First-principles data

Crystal  Space group  System  expt.  Method  Remark  Result
intermetallic CaMg₈Zn₄  I4/mmm, no. 139  -  -  DFT (r2SCAN)  -  formation energy -0.12 eV per atom
L12 Fe3Pt  Pm-3m  -  -  DFT (PBEsol)  doubtful: the cells may differ in a second way, such as a distortion that only some of them made, so their differences needn't come from the stated change  density of states within about 0.2 eV of the Fermi level 1.116 states/eV per atom
intermetallic Y₅Pd₂Al₄  Pbam, no. 55  -  -  DFT (r2SCAN)  -  shear modulus 40.6 GPa; Young's modulus 103 GPa; Poisson ratio 0.27; density 5.13 g/cm³; hydrostatic bulk modulus 75.4 GPa; universal anisotropy index 0.39
intermetallic Nb₂PdGa  P4/mmm, no. 123  -  -  DFT (r2SCAN)  -  resistivity times mean free path along worst axis 13.6 ×10⁻¹⁶ Ω m²
KFeRhSe₃ (potassium iron rhodium selenide)  P1̄, no. 2  -  -  DFT (r2SCAN)  -  mean electron effective mass 1.70 electron masses
ordered Sn₀.₃₇₅Si₀.₆₂₅  P4̄3m, no. 215  -  -  DFT (LDA)  -  calculated band gap 0.55 eV
Sr₁₂Sn₄N₃ (strontium tin nitride)  P4/mmm, no. 123  -  -  DFT (r2SCAN)  -  formation energy -0.75 eV per atom
high-temperature BaGeO₃  -  conduction-band electrons  -  r2SCAN + SOC  -  highest power factor over relaxation time (300 K) 2.7 ×10¹⁰ W/(m K² s); highest power factor over relaxation time (600 K) 7.6 ×10¹⁰ W/(m K² s); highest power factor over relaxation time (900 K) 14 ×10¹⁰ W/(m K² s)
Tl₈Se₃Br₂  C2/m, no. 12  -  -  r2SCAN+rVV10  -  electrons per atom (filled shells, Tl 6s) 1.8; band centre from the valence band top (filled shells, Tl 6s) -4.74 eV; electrons per atom (filled shells, Tl 6p) 1.1; electrons per atom (filled shells, Se 4p) 4.5; band centre from the valence band top (filled shells, Se 4p) -1.77 eV; electrons per atom (filled shells, Br 4p) 5.3
intermetallic Sc₃Au  Immm, no. 71  -  -  DFT (r2SCAN)  -  interband ε2 (3 eV) 8.7; interband ε2 (5 eV) 4.4
intermetallic SrY₅Zn₆  Cmmm, no. 65  -  -  DFT (r2SCAN)  -  permittivity at 633 nm (ε1) 0.92; permittivity at 633 nm (ε2) 18
Rb11SrK4Zn8Ge8  Cm  -  -  rev-vdW-DF2  doubtful  largest spin moment on one atom 0.011 μB
ordered RbNaSnSbBr₀.₅Cl₀.₅  P3̄m1, no. 164  -  -  Boltzmann equation in r2SCAN+rVV10  -  share of the lattice thermal conductivity that is tunnelling between modes at 300 K by the Boltzmann equation in r2SCAN 9.88 %; ratio of the best direction's lattice thermal conductivity to the worst's at 300 K by the Boltzmann equation in r2SCAN 1.60; lattice thermal conductivity in its worst direction at 300 K by the Boltzmann equation in r2SCAN 0.84 W/(m K); mean width of the phonons, as a share of their frequency, at 300 K by the Boltzmann equation in r2SCAN 4.52 %; mean lattice thermal conductivity at 300 K by the Boltzmann equation in r2SCAN 1.18 W/(m K)
CaEuNBr  R3m, no. 160  -  -  DFT (r2SCAN)  -  energy above hull 9 meV/atom; cohesive energy 4.21 eV/atom; density 5.53 g/cm³
intermetallic BaY₂Pt₉  R3̄m, no. 166  -  -  DFT (r2SCAN)  -  absorption of a small sphere in water (400 to 700 nm) 14 μm²/μm³; absorption of a small sphere in water (700 to 1350 nm) 4.4 μm²/μm³
Cs4USe5  I4  -  -  r2SCAN shifted to the HSE06 gap + SOC  -  calculated onset above band gap 0.16 eV; onset of direct absorption at 10 per μm 2.36 eV; direct absorption at 589 nm 0.39 per μm; efficiency of an ideal solar cell 0.5 μm thick by direct absorption 22.4 %
SiB6  Pm-3m  -  a = 4.13 Å (diffraction)  DFT (r2SCAN)  -  lattice constant a 4.128 Å
intermetallic VCo₃Pd₂(010) surface  C2/m, no. 12  -  -  DFT (r2SCAN)  -  work function 4.54 eV
intermetallic Au₄Zn₃  I4/mmm, no. 139  -  -  DFT (r2SCAN)  -  states at the Fermi level per eV per atom of its element (Au 5d) 0.061; states at the Fermi level per eV per atom of its element (Zn 3d) 0.008
SnSbSe  R3̄m, no. 166  -  -  r2SCAN+rVV10  -  hydrostatic bulk modulus 25.7 GPa
Zn₄V₂O₉ (zinc vanadium oxide)  P2₁, no. 4  -  -  DFT (r2SCAN)  -  electronic permittivity 4.27; lowest optical vibration at Γ 58 cm⁻¹; highest vibration at Γ, with the longitudinal shift 987 cm⁻¹; lowest polar vibration 58 cm⁻¹; static birefringence 0.502
intermetallic MgMnIr₂  P4/mmm, no. 123  -  -  DFT (r2SCAN)  -  electrons per atom (filled shells, Mn 3d) 5.5; band centre from the Fermi level (filled shells, Mn 3d) -2.88 eV; electrons per atom (filled shells, Ir 5d) 8.3; band centre from the Fermi level (filled shells, Ir 5d) -2.77 eV
BaZrN₂ (barium zirconium nitride)  P4/nmm, no. 129  -  smallest direct gap 1.99 eV (298 K, diffuse reflectance), band gap 1.97 eV (polycrystal, optical absorption edge)  hybrid DFT (HSE06)  -  calculated least direct gap 2.10 eV; calculated band gap with spin-orbit coupling 2.04 eV; density 5.88 g/cm³; energy above competing phases -135 meV/atom
BaNi₂(AsO₄)₂  R3̄, no. 148  -  -  r2SCAN+U  -  lowest optical vibration at Γ 77 cm⁻¹
BaTiO3  P-3m1  -  -  DFT (r2SCAN)  -  electrons per atom (filled shells, Ba 5p) 5.9; band centre from the valence band top (filled shells, Ba 5p) -10.40 eV; electrons per atom (filled shells, Ti 3d) 2.0; band centre from the valence band top (filled shells, Ti 3d) -3.09 eV; electrons per atom (filled shells, O 2p) 5.1; band centre from the valence band top (filled shells, O 2p) -2.08 eV
film of tetragonal CdAs₂(110) on orthorhombic Sn₂S₃(001)  -  -  -  r2SCAN+rVV10  -  work of separation 0.32 J/m²; shortest distance across 2.66 Å; interface dipole 0.00 eV
HgTl₂PbBr₄ (mercury thallium lead bromide)  C2/m, no. 12  -0.75% biaxial strain in the (010) plane  -  SOGGA  -  calculated band gap 1.77 eV
Ca5Sn2As6  Pbam  Sb on Sn's site  -  r2SCAN+rVV10 with HSE06 band edges  -  zero phonon line (hole capture at charge 0) 0.50 eV; relaxation energy (hole capture at charge 0) 0.23 eV; mean phonon energy (hole capture at charge 0) 21 meV; lower bound on the Huang Rhys factor (hole capture at charge 0) 10.8; classical barrier to nonradiative capture (hole capture at charge 0) 0.08 eV; emission peak if radiative (hole capture at charge 0) 0.27 eV
Mg₂CdO₃ (magnesium cadmium oxide)  Cc, no. 9  (010) surface plane, 10.1 Å film  -  HISS  -  surface ionization energy 6.84 eV
Bi₂Se₂S(0001) surface  R3̄m, no. 166  terminated by Se over Bi  -  r2SCAN+rVV10  -  calculated gap at face 0.59 eV
Hg2GeSiAs4  I-4  at 600 K  -  r2SCAN+rVV10  -  cubic forces at classical thermal displacements percent of harmonic 27; four phonon percent of heat carrying phonons scattering 45; tunnelling percent of conductivity 26
RbNaZrF₆ (rubidium sodium zirconium fluoride)  P312, no. 149  -  -  optB88-vdW  -  calculated smallest direct gap 7.170 eV